Calculated properties

Task: estimate the HSE06 result for Cu₆FeGeSe₈ (F-43m).
Answer: calculated band gap 0.00 eV

Q: What does HSE06 give for K₄TlF₅ (I4) (constrained to the Rb₄TlF₅ lattice)?
A: The calculated band gap is 5.66 eV.

Q: What does r2SCAN+rVV10 give for C8H5F3N2 (P32)?
A: The calculated band gap is 3.44 eV.

Q: What does r2SCAN+rVV10 give for rock-salt tin monotelluride (spin polarisation off)?
A: The calculated band gap is 0.00 eV.
As measured, SnTe (rock salt, Fm-3m) has a band gap of 0.18 eV.

Q: What does HSE06 give for ScMo₂O₆ (P4₂/mnm)?
A: The calculated band gap is 0.00 eV.

Q: What does r2SCAN give for zinc tin diphosphide (R3m) (remark: doubtful: the gap is so narrow that the bands may be crossed or inverted)?
A: The calculated band gap is 0.11 eV.
In experiments on ZnSnP2 (chalcopyrite, I-42d), the band gap is 1.45 eV (300 K, direct, undoped).

Q: What does vdW-DF3-opt2 give for TiNbGaAl (Pmmm) (+2% (100) biaxial strain, out-of-plane dimension fixed)?
A: The calculated band gap is 0.00 eV.

Q: What does DD-RSH-CAM give for ScBi₂SbS₆ (P1) (+2.4% [001] uniaxial strain, lateral dimensions fixed)?
A: The calculated band gap is 2.50 eV.